Simulation summary

formula  space group  system  functional  remark  result  experiment
Ga₂InZr₆N₃  C2/m, No. 12  -  optB86b-vdW  doubtful: it includes the strain energy of another functional's geometry  energy of formation -1.22 eV/atom  -
Al₃Fe₅  Cmmm, No. 65  -  BEEF-vdW  doubtful  energy of formation -0.23 eV/atom  -
Ba3Sn2O7  I4/mmm  interstitial Sn  DD-RSH-CAM  further charges may be stable  transition level above valence band (+4/+2) 3.17 eV; transition level below conduction band (+4/+2) 1.67 eV; transition level above valence band (+2/+1) 4.77 eV; transition level below conduction band (+2/+1) 0.07 eV; transition level above valence band (+1/0) 4.82 eV; transition level below conduction band (+1/0) 0.02 eV  -
Hf2Ga3 on SiGe(001)  -  -  r2SCAN with HSE06 band edges  this method failed its lab check  electron barrier 0.57 eV; hole barrier 0.46 eV  -
SnCoMgLa₂  P4/mmm, No. 123  -  r²SCAN  -  field gradient Vzz (Sn) -9.23 ×10²¹ V/m²; field gradient's asymmetry (Sn) 0.00  -
Bi₂Pt₂Sr  P4/nmm, No. 129  -  r2SCAN+rVV10  -  colour CIELAB (L*) 78; colour CIELAB (a*) -1; colour CIELAB (b*) 15; colour CIELAB (C*) 15  -
Al₃CuSe₅  P1, No. 1  for T = 600 K  r²SCAN  -  frequency below which heat is carried in 100 nm grains (50%) 40 cm-1; frequency below which heat is carried in 100 nm grains (90%) 97 cm-1  -
R-3m PdCoO₂ (0001)/Fm-3m Rb₂TeCl₆ (111) stack  -  -  r2SCAN+rVV10  this method failed a lab check: work of separation  work of separation 1.42 J/m²  -
Ta2C on AlGaN2(10-10)  -  -  r2SCAN with HSE06 band edges  this method failed its lab check  electron barrier 1.43 eV; hole barrier 2.76 eV  -
AlCrNbC  P6₃mc, No. 186  -  r²SCAN  -  states at the Fermi level per eV per atom of its element (Nb 4d) 0.47; states at the Fermi level per eV per atom of its element (Cr 3d) 0.61; states at the Fermi level per eV per atom of its element (Al 3p) 0.13; states at the Fermi level per eV per atom of its element (C 2p) 0.078  -
glassy Ta₀.₅₄Y₀.₂₉Zr₀.₁₇O₂.₁₂  -  -  r2SCAN+rVV10  a learned potential made the glass; this method failed its lab check; its conductivities tend to be low  Allen-Feldman thermal conductivity (600 K) 0.947 W/(m K)  -
Y3Au2Si4  C2/m  -  r²SCAN  metallic, and in good metals electrons carry most of the heat  bulk over shear modulus 1.70; longitudinal sound speed 5.21 km/s; transverse sound speed 2.99 km/s; mean sound speed 3.32 km/s; Debye temperature 363 K; minimum lattice thermal conductivity 0.84 W/(m K)  -
Bi₃Ba₂Sb₂  C2/m, No. 12  -  r2SCAN+rVV10  -  permittivity at 633 nm (ε1) -2.2; permittivity at 633 nm (ε2) 20  -
GaCuAg  P-6m2, No. 187  -  HSE  -  elastic Debye temperature 270.5 K  -
MgBa₂O₃  C2/c, No. 15  -  HSE  -  calculated band gap 5.10 eV  -
C₆H₁₃N₁₅O₅  P-1, No. 2  -  r2SCAN+rVV10  -  electron density of states mass 13 m_e; effective density of conduction states at 300 K 1.2e+21 per cm³; distance to the next conduction band 0.01 eV; hole mass 21 m_e; hole density of states mass 11 m_e; effective density of valence states at 300 K 9.3e+20 per cm³  -
Li10B14O25Cl2  F23  holes  r2SCAN + spin-orbit coupling  The holes are so heavy that they may hop rather than move in bands, which the calculation assumes  Seebeck coefficient at 300 K (doping 1e+18 per cm³) 824 μV/K; Seebeck coefficient at 300 K (doping 1e+19 per cm³) 626 μV/K; Seebeck coefficient at 300 K (doping 1e+20 per cm³) 427 μV/K; Seebeck coefficient at 300 K (doping 1e+21 per cm³) 228 μV/K  -
film of Si₀.₈Mg₀.₂O₁.₈ on 4H-SiC  -  -  r2SCAN with hybrid band edges  a learned potential made the glass  hole barrier 2.867 eV  -
R-3m Sr2NBr(0001) on P63/mmc MoTe2(0001)  -  -  r2SCAN+rVV10  -  work of separation 0.165 J/m²; shortest distance across 3.74 Å; interface dipole -0.141 eV  -
Zn₂Ca₂Ba  Cmmm, No. 65  -  r²SCAN  -  field gradient Vzz (Ba) -4.48 ×10²¹ V/m²; field gradient's asymmetry (Ba) 0.15; quadrupole coupling size (Ba) 25.6 MHz; highest NQR line (Ba) 12.8 MHz; field gradient Vzz (Ca) 1.46 ×10²¹ V/m²; field gradient's asymmetry (Ca) 0.06  -
Cu₂Si  P-62m, No. 189  -  r²SCAN  -  elastic constant (C11) 254 GPa; elastic constant (C12) 127 GPa; elastic constant (C13) 96.8 GPa; elastic constant (C33) 221 GPa; elastic constant (C44) 21.9 GPa  -
C12H9ClN2O4S  Cc  -  r2SCAN+rVV10  -  volume 10.6 Å³/atom  -
AuRu₂Ta  P4/mmm, No. 123  99Ru Mössbauer resonance  r²SCAN  -  isomer shift against Ru metal (Ru) -0.22 mm/s; quadrupole coupling (Ru) 0.29 mm/s; field gradient Vzz (Ru) 3.76 ×10²¹ V/m²; field gradient's asymmetry (Ru) 0.16  -
aragonite CaCO₃  Pnma, No. 62  -  r²SCAN  without LO-TO splitting  top optical phonon 1590 cm-1  highest zone-centre phonon 1575 cm⁻¹ (298 K, Raman spectroscopy)